Hf1 Ni2 Zr2 (P4/mbm, no. 127) by r²SCAN -> number of electrons in occupied 5d states per Hf atom 3.0, DOS-weighted average of E − E_F over occupied Hf 5d states -1.76 eV, number of electrons in occupied 4d states per Zr atom 3.2, DOS-weighted average of E − E_F over occupied Zr 4d states -2.14 eV, number of electrons in occupied 3d states per Ni atom 8.8, DOS-weighted average of E − E_F over occupied Ni 3d states -2.34 eV
Ce1 H1 P1 (P63/mmc, no. 194) by r²SCAN -> effective mass of electrons 2.00 m₀
Al1 In1 Sb2 (P-4m2, no. 115), Va_{Al} by r2SCAN+rVV10 with HSE06 band edges (remark: further charges may be stable) -> (+/2-) CTL above the VBM 0.43 eV, (+/2-) CTL below the CBM 0.83 eV, (2-/3-) CTL above the VBM 0.54 eV, (2-/3-) CTL below the CBM 0.72 eV
Be1 Hg1 S3 Zn1 (Imm2, no. 44), -0.75% biaxial strain in the (100) plane by ωB97X -> calculated VBM–CBM gap 7.2 eV
Fe1 Nb1 Ni2 O6 (R3, no. 146), at 600 K by r2SCAN+U -> cubic-to-harmonic force ratio in percent at classical thermal displacements 22, 4ph percentage of the scattering rate of heat-carrying modes 9, coherence contribution to lattice thermal conductivity in percent 16
BeO (P42/mnm), +2% uniaxial strain along [110], other dimensions held by HSE06+BSE -> binding energy E_b of the lowest-energy direct exciton 0.719 eV, lowest bright exciton energy 8.333 eV, index of refraction n at a wavelength of 589 nm accounting for electron-hole attraction 1.756 [lab value: unstrained BeO (bromellite (wurtzite type), P63mc): refractive index 1.719 (at 589 nm); unstrained BeO (wurtzite, P63mc): exciton binding energy 175 meV]
α-Si3N4 (P31c) by HSE06 -> calculated VBM–CBM gap 6.1 eV [lab value: optical gap 5.6 eV (powder, diffuse reflectance edge)]
As1 B1 O3 Sr3 (P63/mmc, no. 194), hole-type charge carriers by HSE06 + spin-orbit coupling -> Seebeck coefficient at 600 K and a carrier concentration of 1e+18 cm⁻³ 737 uV/K, Seebeck coefficient at 600 K and a carrier concentration of 1e+19 cm⁻³ 539 uV/K, Seebeck coefficient at 600 K and a carrier concentration of 1e+20 cm⁻³ 340 uV/K, Seebeck coefficient at 600 K and a carrier concentration of 1e+21 cm⁻³ 140 uV/K
Ca1 I2 (R-3m, no. 166), two-dimensional crystal, 4 layers by HLE17 -> CBM depth below vacuum 3.9 eV
Ca1 In2 La1 Rh4 (P-6m2, no. 187) by r²SCAN -> D(E_F) 0.53 per eV per atom
Ga2 Si1 Te1 (I-42d, no. 122), neutral Va_{Si}, Si-rich by r2SCAN+rVV10 -> formation energy E_f 2.2 eV
Al4 C1 N3 Ti8 (P-3m1, no. 164) by r²SCAN -> shortest Ti–N distance 2.08 Å, shortest Ti–C distance 2.09 Å, shortest Ti–Al distance 2.82 Å
Ba1 Hf1 N2 (P4/nmm, no. 129), O_{N}, site 2c at 0.25 0.25 0.68, in the growth that favours it most by r2SCAN with HSE06 band edges -> formation energy with the Fermi level at midgap -0.89 eV
Ge1 Ir4 La2 Sn3 (P-4m2, no. 115) by r²SCAN -> unscreened Drude plasma energy 3.48 eV, smallest principal Drude plasma energy ħω_p 1.86 eV, lowest-energy plasmon 14.65 eV, plasmonic quality factor −ε_1/ε_2 at 633 nm 0.07, solar absorptance α_s (opaque) 45 %, visible transmittance T_vis at a film thickness of 10 nm 31 %
AgP3Se6 (C2) by r2SCAN+rVV10 -> shortest P–Se distance 2.15 Å, shortest Ag–Se distance 2.73 Å
ErFeO3 orthoferrite by PBE -> E_form -2.4 eV/atom [lab value: formation enthalpy -1400 kJ/mol (298.15 K, solid-state electrochemical cells and DSC)]
Ag1 Cd1 (R-3m, no. 166) by r2SCAN+D3(BJ)-ATM+SOC -> mean atomic volume 19 Å^3/atom [lab value: Ag1 Cd1 (Pm-3m): volume 18.46 Å³/atom (diffraction)]
Ba6 N6 O1 Tc2 (R-3, no. 148) by r²SCAN -> calculated VBM–CBM gap 0.0 eV
Hf2 Pt1 Rh5 (Pbam, no. 55) by r²SCAN -> reflection dip wavelength λ_dip 550 nm, reflectivity at the dip wavelength 38 %
Ag1 Cl5 Mg1 Rb2 (Cmc21, no. 36) by r2SCAN+rVV10 -> avg. Bader charge (Rb) 0.86 e, avg. Bader charge (Ag) 0.54 e, avg. Bader charge (Mg) 1.74 e, avg. Bader charge (Cl) -0.80 e
Fm-3m NaBr(100) on I4/mcm KN3(112), fit 2 by r2SCAN+rVV10 -> work of interfacial separation 0.296 J m-2, shortest interfacial contact distance 2.39 Å, interfacial dipole energy 0.721 eV
Ge2 Mg1 Sr1 Zn2 (P-3m1, no. 164) by r²SCAN -> plasma energy 1.79 eV, square root of the mean-square Fermi velocity 4.47 ×10⁵ m/s, ρ_0λ product 76.7 ×10⁻¹⁶ Ω m², minimum plasma frequency 1.07 eV, maximum plasma energy ħω_p 2.06 eV, resistivity × MFP along the best axis 59.1 ×10⁻¹⁶ Ω m²
Ag1 Al1 Ni1 Ti1 (F-43m, no. 216), at 8 GPa by SCAN -> mean atomic volume 14 Å^3/atom
Ca1 Mo2 O8 Y1 (I-4, no. 82) by r2SCAN+U -> band gap pressure coefficient -4.3 meV/GPa, calculated volumetric deformation potential of the energy gap 0.46 eV, calculated dE_g^dir/d ln V 0.70 eV, volume dependence of the magnetic moment, ∂ln m/∂ln V 0.05, K 108 GPa
Al2 As1 Ga2 N3 (P3m1, no. 156), at 10 GPa by HSE06 -> mean atomic volume 12 Å^3/atom
Ga1 Nb3 O9 (Pmc21, no. 26) by r2SCAN shifted to the HSE06 gap -> refractive index at 589 nm for light polarized along a 2.32, index of refraction for b-polarized light (589 nm) 2.33, refractive index n_c at 589 nm 2.21
Cr1 Fe1 O12 V4 (C2, no. 5) by r2SCAN+U -> effective electron mass at 4° to the a direction 2.3 m₀, m_e* along b 3.0 m₀, electron effective mass in a direction tilted 4 degrees from the perpendicular to the ab plane 26 m₀
Lu1 O6 Pu1 Ra2 (Fm-3m, no. 225) by r2SCAN+U -> mean Ra Bader volume 26.4 Å^3, mean Lu Bader volume 11.6 Å^3, mean Pu Bader volume 14.2 Å^3, mean O Bader volume 14.4 Å^3
Be2 Cl6 Cu1 (C2/c, no. 15) by HSE06 -> calculated VBM–CBM gap 2.9 eV
Au5 Mg6 Zn1 (Immm, no. 71) by r²SCAN -> Im ε_inter at ħω = 0.5 eV 56, Im ε_inter at ħω = 0.75 eV 28, Im ε_inter at ħω = 1 eV 25, Im ε_inter at ħω = 1.25 eV 31, Im ε_inter at ħω = 1.5 eV 39, Im ε_inter at ħω = 2 eV 12
Bi2 Mg5 (C2/c, no. 15) by r2SCAN+rVV10 -> number of electrons in occupied 6s states per Bi atom 1.9, DOS-weighted average of E − E_F over occupied Bi 6s states -11.40 eV, number of electrons in occupied 6p states per Bi atom 4.5, DOS-weighted average of E − E_F over occupied Bi 6p states -3.08 eV
MoCrSb4 (Cm), +2.4% biaxial strain in the (001) plane, other dimensions held by HSE06 -> calculated VBM–CBM gap 0.0 eV